{"formula": "Sc4La3BiO12", "sg": "P1", "case": "-2% biaxial strain in the (001) plane", "xc": "r²SCAN", "unit cell dimension a [Å]": 5.629, "b [Å]": 5.632, "unit-cell parameter c [Å]": 10.08, "mass per unit volume [g/cm^3]": 6.320, "average nearest-neighbor distance [Å]": 2.123, "shortest O nearest-neighbour distance [Å]": 2.022}
{"formula": "triclinic BiSb5SeTe8", "sg": "P1", "xc": "r2SCAN+D3(BJ)", "unit cell dimension a [Å]": 4.268, "b [Å]": 11.29, "unit-cell parameter c [Å]": 11.51}
{"formula": "half-Heusler HfPdSn", "sg": "F-43m", "xc": "B3LYP", "unit cell dimension a [Å]": 6.395, "measured": "a = 6.299 Å (diffraction)"}
{"formula": "triclinic tungsten oxytetrafluoride", "sg": "P-1", "xc": "r2SCAN0", "unit cell dimension a [Å]": 5.119, "b [Å]": 8.660, "unit-cell parameter c [Å]": 8.693, "α [°]": 111.97, "crystallographic angle β [°]": 93.28, "unit cell angle ∠(a, b) [°]": 93.45}
{"formula": "monoclinic Pb5SSe4", "sg": "C2/m", "case": "+1% biaxial strain in the (001) plane", "xc": "HSE", "unit cell dimension a [Å]": 14.52, "b [Å]": 4.376, "unit-cell parameter c [Å]": 10.55, "mass per unit volume [g/cm^3]": 7.880, "average nearest-neighbor distance [Å]": 3.049, "shortest S nearest-neighbour distance [Å]": 3.015}
{"formula": "orthorhombic MgInGaO4", "sg": "Imma", "xc": "r²SCAN", "unit cell dimension a [Å]": 6.030, "b [Å]": 6.149, "unit-cell parameter c [Å]": 8.552}
{"formula": "rhombohedral MgBe2Zn2S5", "sg": "R3m", "case": "R3m order with 20% unlike pairs", "xc": "HSE", "unit cell dimension a [Å]": 3.695, "unit-cell parameter c [Å]": 45.97, "mass per unit volume [g/cm^3]": 3.055, "average nearest-neighbor distance [Å]": 2.218}
{"formula": "half-Heusler TiFeTe", "case": "sulfur substitutional on tellurium (S_Te), 1 in 16", "xc": "r²SCAN", "unit cell dimension a [Å]": 5.820, "mean distance between the dopant and its 4 nearest neighbours [Å]": 2.398, "ΔV/V (per-atom volumes) [%]": -1.229}
{"formula": "tetragonal BeCu2Br4", "sg": "I-42m", "xc": "r²SCAN", "unit cell dimension a [Å]": 5.669, "unit-cell parameter c [Å]": 10.37, "mass per unit volume [g/cm^3]": 4.540, "average nearest-neighbor distance [Å]": 2.269}
{"formula": "trigonal Sc6O", "sg": "P-31m", "xc": "r²SCAN", "unit cell dimension a [Å]": 5.703, "unit-cell parameter c [Å]": 5.217, "mass per unit volume [g/cm^3]": 3.229, "average nearest-neighbor distance [Å]": 2.241, "shortest O nearest-neighbour distance [Å]": 2.241, "longest center-to-vertex distance in the O coordination polyhedron [Å]": 2.241}
{"formula": "orthorhombic Ga4Al3P2As5", "sg": "Imm2", "xc": "HSE", "unit cell dimension a [Å]": 3.970, "b [Å]": 3.970, "unit-cell parameter c [Å]": 39.27, "mass per unit volume [g/cm^3]": 4.274, "average nearest-neighbor distance [Å]": 2.422, "shortest P nearest-neighbour distance [Å]": 2.388}
{"formula": "hexagonal MoPd5", "sg": "P-62m", "xc": "r²SCAN", "unit cell dimension a [Å]": 4.807, "unit-cell parameter c [Å]": 4.467, "mass per unit volume [g/cm^3]": 11.67, "average nearest-neighbor distance [Å]": 2.739, "minimum atomic pair distance r_min [Å]": 2.728}
{"formula": "monoclinic Ge6SSe4Te", "sg": "Cm", "case": "at 1.5 GPa", "xc": "HSE", "unit cell dimension a [Å]": 21.59, "b [Å]": 3.923, "unit-cell parameter c [Å]": 6.771, "mass per unit volume [g/cm^3]": 5.547, "average nearest-neighbor distance [Å]": 2.602, "shortest S nearest-neighbour distance [Å]": 2.502}
{"formula": "Al5PAs4", "sg": "R-3m", "case": "+2.4% uniaxial strain along [0001]", "xc": "r²SCAN", "unit cell dimension a [Å]": 3.654, "unit-cell parameter c [Å]": 46.56, "mass per unit volume [g/cm^3]": 4.308, "average nearest-neighbor distance [Å]": 2.602, "shortest As nearest-neighbour distance [Å]": 2.618, "longest center-to-vertex distance in the As coordination polyhedron [Å]": 2.658}
{"formula": "TbNiBC", "sg": "P4/nmm", "case": "Pd substituting for Ni, 1 in 8", "xc": "GGA-PBEsol", "unit cell dimension a [Å]": 3.526, "unit-cell parameter c [Å]": 7.522, "mean distance between the dopant and its 4 nearest neighbours [Å]": 2.173, "ΔV/V (per-atom volumes) [%]": 1.660}
{"formula": "cubic NaAg3S2", "sg": "Fd-3m", "xc": "HSE", "unit cell dimension a [Å]": 12.51, "measured": "a = 12.358 Å (diffraction)"}
{"formula": "cubic LiCu2Si", "sg": "Fm-3m", "case": "cadmium substitutional on copper (Cd_Cu), 1 in 16", "xc": "r²SCAN", "unit cell dimension a [Å]": 5.760, "mean distance between the dopant and its 8 nearest neighbours [Å]": 2.596, "ΔV/V (per-atom volumes) [%]": 3.109}
{"formula": "ReB4", "sg": "P63/mmc", "xc": "revPBE", "unit cell dimension a [Å]": 2.947, "unit-cell parameter c [Å]": 10.857, "measured": "a = 2.93, c = 10.815 Å (hexagonal, puckered boron layers linked by B2 dumbbells, 300 K, synchrotron powder XRD)"}
{"formula": "monoclinic hydrogen trititanate", "sg": "C2/m", "xc": "HSE", "unit cell dimension a [Å]": 16.288, "b [Å]": 3.726, "unit-cell parameter c [Å]": 9.405, "crystallographic angle β [°]": 99.63}
{"formula": "monoclinic Hg2Zn3Se5", "sg": "Cm", "xc": "r²SCAN", "unit cell dimension a [Å]": 13.77, "b [Å]": 4.127, "unit-cell parameter c [Å]": 10.17}
{"formula": "iseite (Mn2Mo3O8)", "xc": "revTPSS", "unit cell dimension a [Å]": 5.785, "unit-cell parameter c [Å]": 10.222, "measured": "a = 5.799, c = 10.268 Å (diffraction)"}
{"formula": "tetragonal NaAgIn2Te4", "sg": "I-4", "case": "zinc substitutional on silver (Zn_Ag), 1 in 4", "xc": "r²SCAN", "unit cell dimension a [Å]": 6.753, "unit-cell parameter c [Å]": 12.71, "mean distance between the dopant and its 4 nearest neighbours [Å]": 2.691, "ΔV/V (per-atom volumes) [%]": 0.129}
{"formula": "EuIrPb", "sg": "P4/nmm", "case": "at 4 GPa", "xc": "GGA-PBEsol", "unit cell dimension a [Å]": 4.412, "unit-cell parameter c [Å]": 7.030, "mass per unit volume [g/cm^3]": 13.38, "average nearest-neighbor distance [Å]": 2.862, "mean bond length between the Eu site and its 8 nearest neighbours [Å]": 3.098}
{"formula": "rhombohedral CaGeTe2", "sg": "R-3m", "case": "at 4 GPa", "xc": "r²SCAN", "unit cell dimension a [Å]": 4.253, "unit-cell parameter c [Å]": 21.25, "mass per unit volume [g/cm^3]": 5.506, "average nearest-neighbor distance [Å]": 2.995, "shortest Ca nearest-neighbour distance [Å]": 3.096, "longest center-to-vertex distance in the Ca coordination polyhedron [Å]": 3.096}
{"formula": "trigonal Zr3PtNiAuZn3", "sg": "P3", "case": "hafnium substitutional on zirconium (Hf_Zr), 1 in 9", "xc": "r²SCAN", "unit cell dimension a [Å]": 7.128, "unit-cell parameter c [Å]": 3.460, "mean distance between the dopant and its 11 nearest neighbours [Å]": 2.903, "ΔV/V (per-atom volumes) [%]": -0.264}
{"formula": "Ba2HfMoO6", "sg": "Fm-3m", "case": "K substituting for Ba, 1 in 8", "xc": "r²SCAN", "unit cell dimension a [Å]": 8.215, "mean distance between the dopant and its 12 nearest neighbours [Å]": 2.934, "ΔV/V (per-atom volumes) [%]": -1.039}
{"formula": "monoclinic CsRb3Cu2As2", "sg": "Pm", "case": "tin substitutional on arsenic (Sn_As) (9-fold site), 25% Sn", "xc": "HSE", "unit cell dimension a [Å]": 6.427, "b [Å]": 6.545, "unit-cell parameter c [Å]": 6.993, "mean distance between the dopant and its 2 nearest neighbours [Å]": 2.570, "ΔV/V (per-atom volumes) [%]": 5.847}
{"formula": "PbClI", "sg": "Pnma", "xc": "r2SCAN+rVV10", "remark": "doubtful: two programs disagree under rev-vdW-DF2", "unit cell dimension a [Å]": 8.146}
{"formula": "trigonal barium disilicide", "sg": "P-3m1", "xc": "r²SCAN", "unit cell dimension a [Å]": 4.057, "unit-cell parameter c [Å]": 5.378, "mass per unit volume [g/cm^3]": 4.191, "average nearest-neighbor distance [Å]": 2.733, "shortest Si nearest-neighbour distance [Å]": 2.442, "longest center-to-vertex distance in the Si coordination polyhedron [Å]": 2.442, "measured": "a = 4.061, c = 5.293 Å (polycrystal, powder XRD), density 4.26 g/cm³ (high-pressure form, EuGe2 type)"}
{"formula": "orthorhombic SrCu2O3", "sg": "Cmmm", "case": "rubidium substitutional on strontium (Rb_Sr), 1 in 6", "xc": "r²SCAN", "unit cell dimension a [Å]": 3.907, "b [Å]": 11.46, "unit-cell parameter c [Å]": 3.625, "mean distance between the dopant and its 8 nearest neighbours [Å]": 2.838, "ΔV/V (per-atom volumes) [%]": 2.496}
{"formula": "rhombohedral Y8GeAs3Te4", "sg": "R-3m", "case": "selenium substitutional on tellurium (Se_Te) (site 1 of 2), 1 in 8", "xc": "r²SCAN", "unit cell dimension a [Å]": 8.402, "unit-cell parameter c [Å]": 21.07, "mean distance between the dopant and its 6 nearest neighbours [Å]": 3.060, "ΔV/V (per-atom volumes) [%]": -1.149}
{"formula": "C10H10Au2Cl2N2O2", "sg": "P-1", "xc": "HSE06+D3", "unit cell dimension a [Å]": 8.777, "b [Å]": 9.389, "unit-cell parameter c [Å]": 9.631, "mass per unit volume [g/cm^3]": 2.981, "average nearest-neighbor distance [Å]": 1.266, "measured": "a = 8.765, b = 9.348, c = 9.515 Å (single crystal, 150 K, single-crystal X-ray diffraction, on the paper's own axes)"}